First-principles data

Crystal, Symmetry, System, Method, Remark, Result, experiment
monoclinic bismuth manganite, "C2/c, no. 15", -, rev-vdW-DF2, without LO-TO splitting, highest zone-center phonon frequency 520 cm⁻¹, "highest zone-centre phonon 637 cm⁻¹ (at 300 K, by Raman spectroscopy, on a single crystal)"
hexagonal VB₂ (101̄1) grown on orthorhombic MoO₃ (100), -, -, r2SCAN+rVV10, this method failed a lab check: work of separation, work of separation 1.19 J/m², -
Ba₈Au₃, "R3̄, no. 148", -, DFT (r2SCAN), -, states at the Fermi level 1.04 per eV per atom, -
Ba₃LaMn₂O₈, "Amm2, no. 38", -, r2SCAN+U, -, density 6.43 g/cm³, -
MoS2 on WS2, -, -, r2SCAN+rVV10 with HSE06 band edges, -, electron barrier from the lower sheet into the upper -0.356 eV, -
β-silicon nitride, "P6₃/m, no. 176", Ge–Mg complex (Ge_Si–Mg_Si), DFT (r2SCAN), Ge_Si–Mg_Si(-2) is lower with its parts further apart, transition level above valence band (-1/-2) 1.00 eV, -
Ni₂RuRh₂, "P3̄m1, no. 164", -, r2SCAN + spin-orbit coupling, -, "orbital moments (spins along c, Ni) 0.062 μB; orbital moments (spins along a, Ni) 0.062 μB", -
Fe₆SiGe₂, "P6̄2m, no. 189", -, HSE12, doubtful: it relaxed to a cell whose proportions differ from the given one's by over 8%, density of states within about 0.2 eV of the Fermi level 0.285 states/eV per atom; spin polarisation near the Fermi level -44.40 %; largest spin moment on one atom 3.222 μB, -
PdCu₄Ga, "P3̄m1, no. 164", -, DFT (r2SCAN), -, volume 12.6 Å³ per atom, -
Na₃PSe₄ (sodium tetraselenophosphate), "P4̄2₁c, no. 114", -, r2SCAN+rVV10, -, bulk modulus 25 GPa, -
Ba4SrO4, I4/m, -, DFT (r2SCAN), the magnetic order is undecided, largest atomic moment 0.01 μB; magnetisation 0.03 T; size of the spin polarisation at Fermi level 25 %, -
Mo₂FeGaN, "P4/mmm, no. 123", -, DFT (r2SCAN), -, absorption of a small sphere in water (400 to 700 nm) 13 μm²/μm³; absorption of a small sphere in water (700 to 1350 nm) 4.4 μm²/μm³, -
CuNbO₃, "P2₁/c, no. 14", -, DFT (r2SCAN), -, spontaneous polarisation 0.0 μC/cm², -
Ba2SrIn2Sb4, C2/m, -, r2SCAN+rVV10, -, interband ε2 (3 eV) 17; interband ε2 (5 eV) 7.4, -
In₂Al₂P₃As, "Cmm2, no. 35", -, hybrid DFT (HSE06), -, highest zone-centre vibration of the computed cell 409.7 cm⁻¹, -
Rb₃Tl₂Cl₃F₂, "I4/mmm, no. 139", -, r2SCAN+rVV10, -, theoretical band gap 4.17 eV, -
MnNiP₄, "P2/m, no. 10", -, hybrid DFT (HSE06), -, theoretical band gap 0.00 eV, -
Cu2InGaTe2Se2, C2, "Se on Te's site, in the growth that favours it most", r2SCAN+rVV10 with HSE06 band edges, -, formation energy with Fermi level at valence band top (charge 0) -0.05 eV, -
Tb₃Co₂Ge₄, "C2/m, no. 12", -, DFT (r2SCAN), 4f levels left out, theoretical band gap 0.00 eV, -
Fr₃PdH₅, "P4/mbm, no. 127", -, DFT (r2SCAN), -, gap slope with pressure -155 meV/GPa; theoretical gap slope with log volume 2.03 eV; theoretical least direct gap slope with log volume 1.77 eV; hydrostatic bulk modulus 13.1 GPa, -
Ge₃Si₁₃, "P1, no. 1", "(12̄3)-oriented surface, Ge₂Si₆ termination above GeSi₇, from the bulk band edges", DFT (r2SCAN), -, surface ionization energy 5.04 eV, -
In₆WO₁₂, "R3̄, no. 148", "N on the O site (N_O), Wyckoff position 18f (0.02, 0.18, 0.88)", r2SCAN with HSE06 band edges, -, zero phonon line (electron capture at charge 0) 1.97 eV; relaxation energy (electron capture at charge 0) 1.49 eV; mean phonon energy (electron capture at charge 0) 50 meV; lower bound on the Huang Rhys factor (electron capture at charge 0) 29.8; classical barrier to nonradiative capture (electron capture at charge 0) 0.04 eV, -
TaMoPd4, Pmmm, -, DFT (r2SCAN), -, states at Fermi level with spin-orbit coupling 0.59 per eV per atom, -
Ga₀.₉₃₈Mo₀.₀₆₂P, "F4̄3m, no. 216", random mixed crystal, DFT (r2SCAN), -, mixing energy 29.0 meV/atom; interaction parameter 0.991 eV per shared site; density 4.19 g/cm³; volume above Vegard's law 0.2 %, -
BaUPO₂, "Cmcm, no. 63", -, DFT (r2SCAN), -, theoretical band gap 0.40 eV, -
Bi₃InSn₂Se₈, "C2/m, no. 12", "Zr on the Bi site (Zr_Bi), lattice site 2a (0 0 0), growth environment most favourable for its incorporation", r2SCAN+rVV10 with HSE06 band edges, -, formation energy with Fermi level at valence band top (charge +1) -0.06 eV; formation energy with Fermi level at valence band top (charge 0) 0.59 eV, -
Tl₃Y₃SnS₈, "R3̄m, no. 166", -, r2SCAN+rVV10, -, hole mass (in the ab plane) 0.90 m_e; hole mass (along c) 0.23 m_e, -
CaLaPd₅P₂, "P4/mmm, no. 123", -, DFT (r2SCAN), -, width of hyperbolic range 0.00 eV; mean interband ε2 from 800 to 2500 nm 36, -
AgMg₂AlSe₄, "I4̄2m, no. 121", -, DFT (LDA), -, theoretical band gap 1.74 eV, -
AgHfF₅, "Immm, no. 71", "(010)-oriented surface, F termination above AgHfF₃", DFT (r2SCAN), -, filled surface states above valence top 0.12 eV; empty surface states below conduction bottom 0.23 eV; tensile surface stress averaged over directions 0.4 N/m, -
weissbergite (thallium antimony sulfide), -, geometry optimized at the r²SCAN+rVV10 level, GLLB-SC, -, theoretical band gap 2.35 eV, "band gap 1.54 eV (300 K, indirect, electroabsorption)"
GaP (gallium phosphide), "P4₂/mnm, no. 136", for T = 300 K, DFT (r2SCAN), -, frequency below which heat is carried (50%) 56 cm-1; frequency below which heat is carried (90%) 119 cm-1, -